Simulation summary

| formula | space group | theory | result | measured |
|---|---|---|---|---|
| CuAu-ordered CuGaS₂ | - | r²SCAN | mean linear thermal expansion coefficient at 300 K 8.646 10⁻⁶/K; mean Grüneisen parameter at 300 K 1.113; heat capacity at constant pressure at 300 K 90.36 J/(mol K); entropy at 298.15 K 117.12 J/(mol K) | CuGaS2 (I-42d): heat capacity = 89.2 J/(mol K) (single crystal); CuGaS2 (I-42d): linear thermal expansion coefficient = 8.83 10⁻⁶/K (295 K, quoted from Yamamoto et al. 1979) |
| Mo₂BP₃O₁₂ | P6₃/m | a learned potential, quasi-harmonic to first order, at constant pressure, without any electrons' part, on a structure that the potential relaxed and DFT didn't | heat capacity at constant pressure at 300 K by a learned potential 274 J/(mol K) | - |
| Zn7Ga24O4N26 | Imm2 | r2SCAN, harmonic | ratio of the lowest phonon gap's upper edge to its lower (1 if there is no gap) by r2SCAN 1.14; zero-point energy by r2SCAN 73.9 meV per atom; vibrational entropy at 298 K by r2SCAN 1086 J/(mol K) | - |
| klockmannite CuSe | P63/mmc | r²SCAN | energy above hull 22 meV/atom; cohesive energy 3.39 eV/atom; states at Fermi level 0.29 per eV per atom; unenhanced Sommerfeld coefficient 1.36 mJ/(mol K²); density 5.95 g/cm³ | cohesive energy = 603 kJ/mol (heats of formation), density = 6.122 g/cm³ (klockmannite, 298 K, X-ray density) |